monoclinic Ag2Li2S4Ti [#8]; PET-OMat-S (machine-learned potential); V/N: 21.5 Å³ per atom
hexagonal Hg3S2Se [#186], under biaxial strain of +1% in the (0001) plane; PET-OMat-S+D3(BJ) (machine-learned potential); V/N: 27.4 Å³ per atom
monoclinic Al4Au2Ca3 [#12]; DFT-r2SCAN; V/N: 23.0 Å³ per atom
orthorhombic manganese(II) fluoride [#62]; r²SCAN+U; V/N: 11.8 Å³ per atom [lab value: MnF2 (P42/mnm): volume = 13.10 Å³/atom (diffraction)]
orthorhombic AgBa2Bi [#38]; r²SCAN+rVV10; V/N: 38.5 Å³ per atom
orthorhombic La3OZn [#63]; r²SCAN+rVV10; V/N: 24.7 Å³ per atom
hexagonal GeSrZn [#194]; DFT-r2SCAN; V/N: 24.4 Å³ per atom
NaTl2TiCl6 [P-1]; r²SCAN+U+rVV10; V/N: 25.6 Å³ per atom
trigonal O6Rh2Sr [#162]; HISS (remark: doubtful); V/N: 13.6 Å³ per atom
trigonal BaGa2LaPd2 [#164]; DFT-r2SCAN; V/N: 25.0 Å³ per atom
trigonal CaF6LiRh [#163]; DFT-r2SCAN; V/N: 12.6 Å³ per atom
trigonal CAS2 [#147]; SevenNet-l3i5 (machine-learned potential); V/N: 13.2 Å³ per atom [lab value: CaAl2Si2O8 (P-1): volume = 12.85 Å³/atom (diffraction)]